DFT results

Fe$_{2}$Ca$_{2}$N$_{3}$ (space group No. 12) by DFT-r2SCAN → largest principal effective mass of holes 4.34 m_e, separation ΔE between the top valence band and the next lower band at the hole band edge 0.71 eV, smallest splitting between the lowest and next conduction bands near the conduction band minimum 0.05 eV, smallest energy separation to the next band among states near the valence band maximum 0.56 eV, abs(E$_{c}$↑ − E$_{c}$↓) 0.00 eV, absolute VBM offset between spin channels 0.00 eV
ThNdP$_{3}$Se (space group No. 11) by DFT-PBEsol → theoretical density 6.84 g/cc, total density of states (TDOS) at E$_{F}$ 0.12 per eV per atom
full-Heusler Ga$_{2}$IrLi by DFT (LDA) → ΔH$_{f}$ -0.5 eV/atom
Cu$_{2}$P$_{2}$O$_{7}$ (space group No. 12) by DFT-PBEsol → net spin moment 0.0 μB/atom
Ni$_{2}$La$_{2}$I (space group No. 11) by r²SCAN+rVV10 → ΔH$_{f}$ -0.8 eV/atom
NbPSe (space group No. 71) by r²SCAN+rVV10 → G 83 GPa, elastic modulus (E) 208 GPa
CuNaO$_{2}$ (space group No. 123) by DFT-PBE → theoretical density 4.13 g/cc, cohesion energy 3.46 eV/atom, total density of states (TDOS) at E$_{F}$ 0.86 per eV per atom
MgLi$_{2}$SiO$_{4}$ (space group No. 82) by DFT-r2SCAN → mean atomic volume 10 A^3/atom; vs experiment: MgLi2SiO4 (P21/c): volume = 10.51 Å³/atom (diffraction)
Tl$_{2}$Rh$_{3}$Lu (space group No. 164) by DFT-r2SCAN → theoretical density 13.97 g/cc, cohesion energy 4.54 eV/atom, total density of states (TDOS) at E$_{F}$ 0.62 per eV per atom
Ga$_{2}$Rh$_{2}$La (space group No. 129) by DFT-r2SCAN → theoretical density 8.54 g/cc, formation energy ΔE$_{cp}$ relative to the most competing phases 12 meV/atom, cohesion energy 4.99 eV/atom, total density of states (TDOS) at E$_{F}$ 0.46 per eV per atom
CsCl-type AgMg by PBE+D3(BJ) → mean atomic volume 17 A^3/atom; vs experiment: volume = 18.00 Å³/atom (diffraction)
NbSb2 (space group C2/m) by r²SCAN+rVV10 → theoretical density 8.22 g/cc, cohesion energy 4.46 eV/atom, total density of states (TDOS) at E$_{F}$ 0.119 per eV per atom; vs experiment: density = 8.22 g/cm³ (monoclinic)
Cu2ZnCl4 (space group I-4) by DFT-HSE06 → calculated energy gap 3.2 eV
Sn3O2(OH)2 (space group P-421c) by r²SCAN+rVV10 → mean atomic volume 15 A^3/atom
Na$_{3}$NO$_{4}$ (space group No. 8) by DFT-r2SCAN → ΔH$_{f}$ -1.1 eV/atom
ordered Ga$_{0.5}$Al$_{0.5}$Sb (space group No. 115) by DFT-PBEsol → wavenumber of the lowest-lying optical phonon at the Brillouin zone centre (negative if imaginary) 56.61 cm-1, average lattice thermal conductivity at 300 K 33.25 W m-1 K-1, phonon thermal conductivity perpendicular to the c-axis at 300 K 34.40 W m-1 K-1, κ$_{L}$,c(300 K) 30.94 W m-1 K-1, directionally averaged lattice thermal conductivity at 300 K without isotope scattering 33.99 W m-1 K-1